Benchmark for pyrite-type MnSe2 (Pa-3)

### Bulk modulus
| source | value | notes |
|---|---|---|
| r2SCAN | 56 GPa | calculated |
| experiment | 56.1 GPa | powder, synchrotron X-ray diffraction in a diamond-anvil cell |

### Formation energy
| source | value | notes |
|---|---|---|
| SCAN | -0.558 eV/atom | calculated |
| r2SCAN+rVV10 | -0.635 eV/atom | calculated |
| revTPSS | -0.345 eV/atom | calculated |
| B3LYP | -0.685 eV/atom | calculated |
| vdW-DF2 | -0.333 eV/atom | calculated |
| r2SCAN0 | -0.836 eV/atom | calculated |
| r2SCAN | -0.628 eV/atom | calculated |
| BEEF-vdW | -0.391 eV/atom | calculated |
| LAK | -0.646 eV/atom | calculated |
| revPBE | -0.278 eV/atom | calculated |
| r2SCAN+D4 | -0.656 eV/atom | calculated |
| HSE06 | -0.711 eV/atom | calculated |
| PBE+U | -0.559 eV/atom | calculated |
| PBE0 | -0.722 eV/atom | calculated |
| experiment | -40 kcal/mol, or -0.578 eV/atom | formation enthalpy |
| experiment | -180.5 kJ/mol, or -0.62359 eV/atom | formation enthalpy, 298 K |
| experiment | -180.5 kJ/mol, or -0.6236 eV/atom | formation enthalpy, single crystal, 298.15 K, recalculated from 630-760 K with estimated heat capacity, emf |

### Lattice constant a
| source | value | notes |
|---|---|---|
| HSEsol | 6.367 Å | calculated |
| MS2 | 6.354 Å | calculated |
| PBE0 | 6.454 Å | calculated |
| RPBE | 6.471 Å | calculated |
| vdW-DF2 | 6.588 Å | calculated |
| LAK | 6.542 Å | calculated |
| SCAN | 6.386 Å | calculated |
| BLYP | 6.526 Å | calculated |
| PBE+U | 6.533 Å | calculated |
| r2SCAN+rVV10 | 6.367 Å | calculated |
| HSE06 | 6.452 Å | calculated |
| r2SCAN0 | 6.457 Å | calculated |
| r2SCAN | 6.406 Å | calculated |
| r2SCANh | 6.438 Å | calculated |
| experiment | 6.43 Å | cubic |
| experiment | 6.42 Å | pyrite |

### Thermal expansion at 300 K
| source | value | notes |
|---|---|---|
| r2SCAN, quasi-harmonic to first order | 12.5 10⁻⁶/K | calculated |
| r2SCAN | 13.2 10⁻⁶/K | calculated |
| experiment | 20 10⁻⁶/K | pyrite, 346 to 795 K, lattice constant vs temperature |

### Curie-Weiss temperature
| source | value | notes |
|---|---|---|
| r2SCAN | -543 K | calculated |
| experiment | -483 K | pyrite, Curie-Weiss fit 200-475 K, magnetic susceptibility |

### Volume
| source | value | notes |
|---|---|---|
| vdW-DF2 | 23.83 Å³/atom | calculated |
| r2SCAN | 21.91 Å³/atom | calculated |
| revPBE | 22.23 Å³/atom | calculated |
| B3LYP | 23.58 Å³/atom | calculated |
| r2SCAN0 | 22.44 Å³/atom | calculated |
| HSE06 | 22.38 Å³/atom | calculated |
| RPBE | 22.58 Å³/atom | calculated |
| MS2 | 21.38 Å³/atom | calculated |
| SCAN | 21.7 Å³/atom | calculated |
| BEEF-vdW | 22.6 Å³/atom | calculated |
| BLYP | 23.16 Å³/atom | calculated |
| PBE0 | 22.4 Å³/atom | calculated |
| revTPSS | 20.86 Å³/atom | calculated |
| LAK | 23.33 Å³/atom | calculated |
| experiment | 22.02 Å³/atom | diffraction |